First-principles data

Cu₂GeS₂Te (space group No. 44) / r2SCAN / volume per atom 20.9 Å³/atom
Ti3Mo2Si3C (space group P63/mcm) / r2SCAN / volume per atom 13.5 Å³/atom
PuCe₂Ca₃P₆ (space group No. 12) / r2SCAN / volume per atom 24.5 Å³/atom
ordered Ge₀.₅Si₀.₅O₂ (space group No. 65) / WC / volume per atom 8.7 Å³/atom
Ti3N (space group R-3c) / PBEsol / volume per atom 13.4 Å³/atom
olivine-type CoMgSiO₄ / r2SCAN+U / volume per atom 10.5 Å³/atom
SrCuScF6 (space group P321) / r2SCAN / volume per atom 14.1 Å³/atom
Ruddlesden-Popper barium orthostannate (space group No. 139) / r2SCAN / volume per atom 16.6 Å³/atom [measured: volume = 16.17 Å³/atom (diffraction)]
Zn₂Ti₆As (space group No. 189) / PET-OMAD-S (machine-learned potential) / volume per atom 15.8 Å³/atom
GaLiMg₂S₄ (space group No. 121) / HSE06 / volume per atom 21.4 Å³/atom
ZnCd₂Se₂Te (space group No. 156) / PBEsol / volume per atom 28.1 Å³/atom
TaNaN₂ (space group No. 166) / PET-MAD-S 1.6 (machine-learned potential) / volume per atom 11.8 Å³/atom
Rb2AgFeBr6 (space group Fm-3m) / r2SCAN+U+rVV10 / volume per atom 30.0 Å³/atom
ordered Mg₀.₅Zn₀.₅SnSe₁.₅Te₀.₅ (space group No. 8) / HSE12s / volume per atom 28.0 Å³/atom
AlPd₂Ca₂ (space group No. 15) / r2SCAN / volume per atom 21.6 Å³/atom
V3WMn4 (space group Pmmm) / r2SCAN / volume per atom 12.1 Å³/atom